DFT results

HSE06 gives a V_{Pt}[0] center (next to 10 Pt and 2 Sb) in Pt8Sb [I4/mmm] (Sb-rich environment, 27 atoms per supercell) (remark: doubtful: it includes the strain energy of another functional's geometry) a defect formation enthalpy ΔH_f of 0.13 eV.

MACE-MPA-0 (machine-learned potential) gives KAs2 [C2/m] a frequency of the lowest Γ-point optical mode (negative values denote imaginary frequencies) of 32.90 1/cm.

HSE06 predicts that Ti4WMo3C4 [R3m] has a computed E_g of 0.00 eV.

HSE06 predicts that a Cl_{O} center in a-Hf–Si–N–O (18.2 at.% Hf, 18.2 at.% Si, 18.2 at.% N and 45.5 at.% O) (site-averaged, E_F − E_VBM = 0, reservoirs: Cl2 molecules and O2 molecules) (remark: this method failed its lab check in oxides; a learned potential made the glass; the carrier often lies away from the defect) has a formation energy of the defect with charge 0 of 4.45 eV and a formation energy of the defect with charge -1 of 7.46 eV.

r2SCAN + spin-orbit coupling predicts that Cd2GeI6 [R-3m] has a valence-band spin-splitting energy of 0.00 meV, a valence-band linear Rashba/Dresselhaus spin-splitting coefficient of 0.00 eV Å, a conduction-band spin splitting of 0.00 meV and a coefficient α of the linear-in-k spin splitting in the conduction band of 0.00 eV Å.

PBEsol+DMFT at 600 K predicts that MgFe4O5 [C2/m] (double counting: following, bands: pbesol, kelvin: 600) has a DMFT magnetic-ion character of the band-edge states (lesser of the two edge values, 0 if there is no gap or a broad band defines it) of 0.00 %.

r2SCAN+rVV10 gives RbKMg2As2 [P4mm] an electron mass m* in the basal (ab) plane of 0.17 m_0 and an electron effective mass along c of 0.19 m_0.

r2SCAN+U gives Ag3CrCl2F6 [C2/m] a 4d-projected electron count per Ag site in the occupied bands of 9.7, an occupied Ag 4d band centre relative to E_F of -2.30 eV, a 3d-projected electron count per Cr site in the occupied bands of 3.7, an occupied Cr 3d band centre relative to E_F of -3.06 eV, a 3p-projected electron count per Cl site in the occupied bands of 5.4 and an occupied Cl 3p band centre relative to E_F of -3.02 eV.

r2SCAN+rVV10 with HSE06 band edges predicts that CaZnF4(101) grown on FeAs2(001) has a valence band offset of CaZnF4 with respect to FeAs2 of -4.33 eV and a conduction band offset of CaZnF4 with respect to FeAs2 of 2.17 eV.

r2SCAN gives MgCr2SnSe6 [R3] a root mean square atomic displacement (Se, ∥ c, 298 K) of 0.093 Å and a 298 K rms displacement ⟨u_⊥c²⟩^(1/2) of selenium atoms of 0.085 Å.

r2SCAN+rVV10 gives a-Ga0.5In0.31W0.19O1.785 (remark: a learned potential made the glass; this method failed its lab check; its conductivities tend to be low) a thermal conductivity (Allen-Feldman, 600 K) of 0.781 W/(m K).

r2SCAN+rVV10 predicts that Rb4Au2BrCl [P2/m] has a formation energy relative to the convex hull of 65 meV/atom, an E_coh per atom of 2.85 eV atom⁻¹, a crystal density of 4.54 g cm⁻³ and a formation energy with SOC of -1.097 eV atom⁻¹.

r2SCAN gives Hf3Zn2Al [P4/mmm] an unscreened free-electron (Drude) plasma energy of 3.81 eV, a lowest principal unscreened plasma frequency of 2.57 eV, a lowest bulk plasmon energy of 16.47 eV, a −ε_1/ε_2 at 633 nm of 0.03, a solar absorptance at zero transmittance of 42 % and a visible transmittance T_vis at a film thickness of 10 nm of 24 %.

HSE06 gives 2H-WS2 [P63/mmc] a computed minimum direct band gap of 2.30 eV, a computed energy gap including spin-orbit interaction of 1.60 eV and a computed smallest same-k valence-to-conduction gap with SOC of 2.01 eV. Measurements on WS2 (P63/mmc) find a smallest direct gap of 1.97 eV (roughly, as the A exciton's energy, at an unstated temperature, by spectroscopic ellipsometry, on exfoliated multilayer flakes) and a band gap of 1.35 eV (2H, single crystal, 300 K, indirect, optical absorption).

r2SCAN+SOC predicts that K2SnCd2Te4 [C2/m] has a mean atomic volume of 35.3 Å³ per atom.

r2SCAN+rVV10 gives Ba3AlAs3 [Cmce] a phonon free energy at 50 K of 23 meV/atom, a phonon free energy at 100 K of 16 meV/atom, a phonon free energy at 200 K of -11 meV/atom, a phonon free energy at 298 K of -49 meV/atom, a phonon free energy at 600 K of -209 meV/atom and a phonon free energy at 1000 K of -481 meV/atom.

HSE06 + spin-orbit coupling predicts that hole carriers in ZnTe [F-43m] has a peak τ-scaled power factor σS²/τ at 300 K of 5.6 ×10¹⁰ W/(m K² s), a peak τ-scaled power factor σS²/τ at 600 K of 16 ×10¹⁰ W/(m K² s) and a peak τ-scaled power factor σS²/τ at 900 K of 31 ×10¹⁰ W/(m K² s).

r2SCAN predicts that Mg2BN2Br [C2/c] (absolute temperature 300 K) has a median mean free path Λ of thermal energy carriers of 8.4 nm, a thermal-conductivity-weighted median phonon group velocity of 2.7 km/s and a median phonon lifetime (heat-carrying modes) of 4.4 ps.

r2SCAN+rVV10 gives amorphous silicon aluminum oxynitride (Al/(Si+Al) = 0.47, N/(N+O) = 0.39) (remark: a learned potential made the glass; this method failed its lab check; its conductivities tend to be low) a thermal conductivity (Allen-Feldman, 100 K) of 0.501 W/(m K), a thermal conductivity (Allen-Feldman, 150 K) of 0.785 W/(m K), a thermal conductivity (Allen-Feldman, 200 K) of 0.999 W/(m K), a thermal conductivity (Allen-Feldman, 250 K) of 1.16 W/(m K), a thermal conductivity (Allen-Feldman, 400 K) of 1.43 W/(m K) and a thermal conductivity (Allen-Feldman, 500 K) of 1.53 W/(m K).

HSE06 with spin-orbit coupling where it matters, over all directions predicts that LuZn2AuTe4 [R3m] (carriers: electrons) has an electron effective mass m* of 0.54 m_0.

PET-OMAD-S (machine-learned potential) gives ordered Sc0.75Al0.25N [P2/m] a configurational energy (P21/m ordering taken as zero) of 24.24 meV/atom.

r2SCAN + spin-orbit coupling predicts that Rb2Au3Tl [Pmma] (remark: The undoped crystal's own electrons and holes change the coefficient by 10 μV/K or more up to 10²⁰ per cm³ at 300 K, up to 10²⁰ at 600 K and up to 10²¹ at 900 K, and the second set's often at heavier doping and lower temperature too. Those values, of which some even have their sign reversed, hang on the overlap, and on giving electrons and holes the same relaxation time. r2SCAN can close a real gap. HSE06 gives these bands no gap) has an undoped thermopower at 300 K with ∇T along a of 21 uV/K, an undoped thermopower at 600 K with ∇T along a of 38 uV/K, an undoped thermopower at 900 K with ∇T along a of 45 uV/K, an intrinsic Seebeck coefficient along the b axis at 300 K of -24 uV/K, an intrinsic Seebeck coefficient along the b axis at 600 K of -48 uV/K and an intrinsic Seebeck coefficient along the b axis at 900 K of -69 uV/K.

LDA gives C12H12CrO6 [R3] (at 1.5 GPa) (remark: doubtful: the result may have an error that comes from the set-up or the analysis) an electron effective mass m* of 2.95 m_0.

PET-MAD-S 1.6 (machine-learned potential) predicts that Tl2CdZnF6 [Fm-3m] (remark: without LO-TO splitting) has a highest Γ-point phonon frequency of 500 1/cm.